half-Heusler LiMgP (No. 216) | PET-OMAD-S (machine-learned potential) (remark: without LO-TO splitting) | highest Γ-point phonon frequency: 342 1/cm
cubic WPtGe2 (No. 225) | DFT (r2SCAN) (remark: without LO-TO splitting) | highest Γ-point phonon frequency: 188 1/cm
tetragonal PtRhCu2 (No. 119) | DFT (PBEsol) (remark: without LO-TO splitting) | highest Γ-point phonon frequency: 236 1/cm
CsAu3S2 (P-3m1) | DFT (PBEsol) (remark: without LO-TO splitting) | highest Γ-point phonon frequency: 341 1/cm
monoclinic Li2MgGeO4 (No. 12) | DFT (r2SCAN) (remark: without LO-TO splitting) | highest Γ-point phonon frequency: 703 1/cm
cubic Na3(SeO4)F (No. 215) | DFT (r2SCAN) (remark: without LO-TO splitting) | highest Γ-point phonon frequency: 882 1/cm
tetragonal Th2In (No. 140) | DFT (PBEsol) (remark: without LO-TO splitting) | highest Γ-point phonon frequency: 169 1/cm
tetragonal ordered Hf0.5Zr0.5N (No. 129) | DFT (PBEsol) (remark: without LO-TO splitting) | highest Γ-point phonon frequency: 532 1/cm
BaAu2O4 (Cmmm) | DFT (r2SCAN) (remark: without LO-TO splitting) | highest Γ-point phonon frequency: 596 1/cm
cubic Cs2PbCl6 (No. 225), -1.2% biaxial strain parallel to (001) | DFT (PBEsol) (remark: without LO-TO splitting) | highest Γ-point phonon frequency: 264 1/cm
tetragonal Rb3TaO8 (No. 121) | PET-OMAD-S (machine-learned potential) (remark: without LO-TO splitting) | highest Γ-point phonon frequency: 885 1/cm [experiment: highest zone-centre phonon = 831 cm⁻¹ (powder, room-temperature Raman)]
LiPt (P-6m2) | DFT (r2SCAN) (remark: without LO-TO splitting) | highest Γ-point phonon frequency: 431 1/cm
TlPt2S3 (P-3m1) | DFT (r2SCAN) (remark: without LO-TO splitting) | highest Γ-point phonon frequency: 352 1/cm
triclinic NbSe2Cl2 (No. 2) | r2SCAN+rVV10 (remark: without LO-TO splitting) | highest Γ-point phonon frequency: 353 1/cm
zinc-blende CdTe (No. 216) | PET-OMAD-S (machine-learned potential) (remark: without LO-TO splitting) | highest Γ-point phonon frequency: 143 1/cm [experiment: highest zone-centre phonon = 141 cm⁻¹ (Raman scattering)]
ZrCl4 (P2/c), +1.2% biaxial strain in the (010) plane | PBE+D3(BJ) (remark: without LO-TO splitting) | highest Γ-point phonon frequency: 395 1/cm
trigonal Pb2SnS3 (No. 164) | DFT (PBEsol) (remark: without LO-TO splitting) | highest Γ-point phonon frequency: 235 1/cm
B2O3 (P32) | DFT (r2SCAN) (remark: without LO-TO splitting) | highest Γ-point phonon frequency: 1289 1/cm
cubic KNa2Sb (No. 225), at 3 GPa | DFT (PBEsol) (remark: without LO-TO splitting) | highest Γ-point phonon frequency: 174 1/cm
tetragonal ordered InP0.5As0.5 (No. 122) | MACE-MPA-0 (machine-learned potential) (remark: without LO-TO splitting) | highest Γ-point phonon frequency: 308 1/cm
zinc-blende AlP (No. 216), +1% biaxial strain parallel to (001) | DFT (PBEsol) (remark: without LO-TO splitting) | highest Γ-point phonon frequency: 431 1/cm [experiment: unstrained AlP (sphalerite, F-43m): zone-centre TO phonon = 439 cm⁻¹ (298 K)]
zinc-blende SiGe (F-43m), -0.8% biaxial strain in the (001) plane | PET-OMat-S (machine-learned potential) (remark: without LO-TO splitting) | highest Γ-point phonon frequency: 404 1/cm [experiment: Si0.5Ge0.5 (diamond-type random alloy, Fd-3m): highest zone-centre phonon = 490 cm⁻¹ (film, 300 K, Raman scattering)]
rock-salt SnAs (No. 225), at 1.5 GPa | WC (remark: without LO-TO splitting) | highest Γ-point phonon frequency: 104 1/cm
CdHgSe2 (P-4m2) | PET-OMAD-S (machine-learned potential) (remark: without LO-TO splitting) | highest Γ-point phonon frequency: 180 1/cm